Simulation summary

iron indium aluminum oxide Fe6In7AlO21 (space group P6_3/m, no. 176)
functional: r²SCAN+U
shear modulus: 78 GPa
Young's modulus: 206 GPa

HfSiO4(110)/AgAlTe2(110) interface
functional: r²SCAN+rVV10 with HSE06 band edges
valence offset (film less substrate): -4.09 eV
conduction offset (film less substrate): 1.24 eV

MgZnTeSe (space group R3m, no. 160)
functional: r²SCAN+rVV10
mean phonon frequency (Mg): 240 cm-1
mean phonon frequency (Zn): 143 cm-1
mean phonon frequency (Te): 113 cm-1
mean phonon frequency (Se): 139 cm-1

CoNiIr intermetallic (space group C2/m, no. 12)
functional: r2SCAN
states at the Fermi level: 0.96 per eV per atom

PNF2 (space group Cmc21)
functional: r²SCAN+rVV10
mean electron effective mass: 0.58 electron masses

stannite Cu2ZnSiTe4 (space group I-42m), neutral Zn vacancy, Zn-rich
functional: r²SCAN+rVV10
unrelaxed formation energy: 1.32 eV
change of net moment: 0.0 μB

Mg2In3Sn (space group Fmmm)
functional: r2SCAN
states at the Fermi level: 0.34 per eV per atom

nickel gold selenide NiAuSe2 (space group P2_1/m, no. 11)
functional: r2SCAN
nearest neighbours (Ni–Se): 2.42 Å
nearest neighbours (Au–Se): 2.43 Å

BaSc(AsO4)2 (space group C2/m, no. 12)
functional: HSE06
calculated band gap: 2.56 eV

Gd4TiO4Se4 (space group C2/m, no. 12)
functional: r2SCAN
volume: 19.7 Å³ per atom
experimental value: volume = 19.56 Å³/atom (diffraction)

U2Co3Al (space group P63/mmc)
functional: r2SCAN
mean Bader charge (U): 0.81 e
mean Bader charge (Co): -1.07 e
mean Bader charge (Al): 1.61 e

Mg5Rh6In intermetallic (space group Immm, no. 71)
functional: r2SCAN
electrons per atom (filled shells, Rh 4d): 8.8
band centre from the Fermi level (filled shells, Rh 4d): -1.78 eV
electrons per atom (filled shells, In 5s): 1.2
band centre from the Fermi level (filled shells, In 5s): -6.21 eV
electrons per atom (filled shells, In 5p): 2.3
band centre from the Fermi level (filled shells, In 5p): -3.24 eV

calcium manganese sulfide Ca2MnS3 (space group C2/m, no. 12), at 6 GPa
functional: r2SCAN
largest spin moment on one atom: 4.352 μB

cesium iridium antimonide CsIr2Sb2 (space group I4/mmm, no. 139)
functional: r²SCAN+rVV10
colour CIELAB (L*): 71
colour CIELAB (a*): -5
colour CIELAB (b*): 5
colour CIELAB (C*): 7

TiSi2(010) (Cmcm) deposited on MgAl2O4(100)
functional: r²SCAN+rVV10
shortest distance across: 1.90 Å

C6H8Li2O4 (space group P-1, no. 2)
functional: r²SCAN+rVV10
calculated band gap: 5.44 eV

KICl2 (space group P63/mmc)
functional: LDA
calculated smallest direct gap: 1.829 eV

tantalum vanadium oxide TaVO5 (space group Pnma, no. 62)
functional: r²SCAN+U+rVV10
bulk modulus: 118 GPa

Cs4Cu3Ag intermetallic (space group Pmm2, no. 25)
functional: PBEsol
lowest optical phonon at the zone centre (negative if imaginary): 16.80 cm⁻¹

LiFeSb2O7 (space group Pnna, no. 52)
functional: r²SCAN+U
net magnetic moment: 0.00 μB per atom

lithium silver molybdenum chloride LiAgMoCl6 (space group P-31c, no. 163)
functional: r²SCAN+U shifted to the HSE06 gap
calculated onset above band gap: 0.20 eV
onset of direct absorption at 10 per μm: 3.71 eV
direct absorption at 589 nm: 2.6 per μm
efficiency of an ideal solar cell 0.5 μm thick by direct absorption: 25.8 %

palladium bismuth arsenide PdBiAs2 (space group C2/m, no. 12)
functional: r2SCAN
field gradient Vzz (Bi): 49.9 ×10²¹ V/m²
field gradient's asymmetry (Bi): 0.60
quadrupole coupling size (Bi): 510 MHz
highest NQR line (Bi): 82.4 MHz
field gradient Vzz (As): -11.9 ×10²¹ V/m²
field gradient's asymmetry (As): 0.47

Li3Tl intermetallic (space group Fm-3m, no. 225), +0.5% equibiaxial strain in (111)
functional: HISS
lowest optical phonon at the zone centre (negative if imaginary): 180.8 cm⁻¹

Si3Ge2Sn (space group P3m1)
functional: LDA
density of states within about 0.2 eV of the Fermi level: 0.067 states/eV per atom